Computed values

Nb-Pd-Zn compound NbPd<sub>6</sub>Zn [P4/mmm, No. 123], (001) surface / r2SCAN (remark: on the Pd side of (001), with the saddle 0.54 eV below the gas) / E<sub>a</sub>(H<sub>2</sub>S(g) dissociative adsorption, r2SCAN) 0.00 eV
SrAl2SiO3N2 [P212121] / r2SCAN / Sr phonon band center 117 1/cm / Al phonon band center 480 1/cm / Si phonon band center 551 1/cm / O phonon band center 471 1/cm / N phonon band center 632 1/cm
PrPt<sub>3</sub>B (praseodymium platinum boride) [P4mm, No. 99], hole-type charge carriers / HSE06 / Seebeck coefficient α for a doping density of 1e+18/cm³ at 600 K 1 μV K⁻¹ / Seebeck coefficient α for a doping density of 1e+19/cm³ at 600 K 1 μV K⁻¹ / Seebeck coefficient α for a doping density of 1e+20/cm³ at 600 K 1 μV K⁻¹ / Seebeck coefficient α for a doping density of 1e+21/cm³ at 600 K 4 μV K⁻¹
ZnAl<sub>2</sub>SnN<sub>4</sub> (zinc aluminum tin nitride) [I-4, No. 82] / r2SCAN / atomic volume 11.8 Å³ per atom
CaAl2TaS6 [P2/m] / r2SCAN+rVV10 / theoretical smallest direct gap 0.25 eV
GaS<sub>2</sub> (gallium sulfide) [P-1, No. 2], ultrathin sheet, 1 layer / r2SCAN+D3(BJ) / cleaving energy 0.28 J m⁻²
AgCuCdCl<sub>4</sub> (silver copper cadmium chloride) [Imma, No. 74] / r2SCAN / energy above the convex hull 58 meV per atom / cohesive energy E<sub>c</sub> 2.75 eV atom⁻¹ / crystallographic density D<sub>x</sub> 4.43 g/cm³
Ba3Zn2Al4 [C2/m] / r2SCAN / ε″ (interband, 3 eV) 12 / ε″ (interband, 5 eV) 4.8
Fr3RuH7 [Fmm2] / r2SCAN / density of states effective mass for electrons 0.91 m_e / conduction-band effective DOS at 300 K 2.2e+19 cm^-3 / spacing of the two lowest CBs 0.14 eV / effective mass (holes) 15 m_e / m*<sub>DOS</sub>,h 17 m_e / N<sub>v</sub> at 300 K 1.7e+21 cm^-3
TiAg [P4/mmm] / PBEsol / bulk modulus 128 GPa
Ti<sub>2</sub>GaN (titanium gallium nitride) [R-3m, No. 166] / N12 / atomic volume 12.6 Å³ per atom
L10 NiFe / PBEsol / polycrystalline transverse sound velocity 3.423 km/s / Debye temperature (elastic) 514.7 K; vs experimental value: NiFe (alloy, Fm-3m): Debye temperature 419 K (from elastic constants, from low-temperature single-crystal elastic constants)
Sr-La-Mg-Co compound SrLa<sub>2</sub>MgCo [P4/mmm, No. 123] / r2SCAN / interstitial electron count per f.u. 0.08
Sc<sub>8</sub>Te (scandium telluride) [P-62m, No. 189] / r2SCAN / energy below which phonons contribute half of the electrical resistivity at 77 K 13 meV
SrFe4As12 [Im-3] / r2SCAN / principal component of the electric field gradient at the arsenic site -18.5 ×10²¹ V/m² / electric field gradient asymmetry η at the arsenic nucleus 0.40 / absolute value of the nuclear quadrupole coupling constant of arsenic 139 MHz / As NQR frequency ν<sub>NQR</sub> (highest line) 71.3 MHz
Y-Cu-Au-Al compound Y<sub>2</sub>CuAu<sub>4</sub>Al<sub>3</sub> [P-4m2, No. 115] / r2SCAN / per-atom electron population of the occupied Al(3p) states 2.6 / DOS-weighted average of E − E<sub>F</sub> over occupied Al 3p states -3.24 eV
Sr<sub>2</sub>MgAsP [Cmc2<sub>1</sub>, No. 36], CB electrons / r2SCAN+SOC / peak thermoelectric power factor per relaxation time at 300 K for a thermopower magnitude of 100 μV/K or more 3.8 ×10¹⁰ W/(m K² s) / peak thermoelectric power factor per relaxation time at 600 K for a thermopower magnitude of 100 μV/K or more 17 ×10¹⁰ W/(m K² s)
TaNb<sub>3</sub>C<sub>2</sub>Se<sub>4</sub> [Cm, No. 8] / LDA (remark: doubtful: it includes the strain energy of another functional's geometry) / enthalpy of mixing ΔH<sub>mix</sub> from the R-3m end members Nb<sub>2</sub>CSe<sub>2</sub> and Ta<sub>2</sub>CSe<sub>2</sub> -1.869 meV per atom
RbAgPo [P63/mmc] / r2SCAN+rVV10 / atomic volume 35.6 Å³ per atom
PdSb2S4 [P21/c] / r2SCAN+rVV10 / shear modulus of elasticity 16.6 GPa / modulus of elasticity in tension 42.9 GPa / Poisson's ratio σ 0.29 / crystallographic density D<sub>x</sub> 4.89 g/cm³ / hydrostatic bulk modulus 28.5 GPa / elastic anisotropy (universal index) 2.9
Ca<sub>2</sub>CoNbO<sub>6</sub> (calcium cobalt niobium oxide) [P2<sub>1</sub>/c, No. 14], at 600 K / r2SCAN+U / κ<sub>L</sub> 4.2 W/m·K / isotopically pure lattice thermal conductivity 4.2 W/m·K / lattice thermal conductivity at a grain size of 100 nm 3.4 W/m·K / lattice thermal diffusivity (D<sub>lat</sub>) 1.2 mm²/s / isochoric heat capacity per unit volume 3.48 MJ/(m³ K) / heat-capacity-weighted anharmonic phonon linewidth as a percentage of frequency 3.9
NaTbP<sub>2</sub>S<sub>6</sub> [P-1, No. 2], at 300 K / r2SCAN / κ<sub>L</sub> 0.83 W/m·K / isotopically pure lattice thermal conductivity 0.84 W/m·K / lattice thermal conductivity at a grain size of 100 nm 0.70 W/m·K / lattice thermal diffusivity (D<sub>lat</sub>) 0.53 mm²/s / isochoric heat capacity per unit volume 1.57 MJ/(m³ K) / heat-capacity-weighted anharmonic phonon linewidth as a percentage of frequency 4.6
Fe-Cu compound Fe<sub>3</sub>Cu [Cmmm, No. 65] / r2SCAN / ε″ (interband, 3 eV) 13 / ε″ (interband, 5 eV) 5.5
Na<sub>2</sub>Cu<sub>3</sub>(SeO<sub>3</sub>)<sub>4</sub>·4H<sub>2</sub>O [P2<sub>1</sub>/c, No. 14] / HSE06 / theoretical smallest direct gap 4.11 eV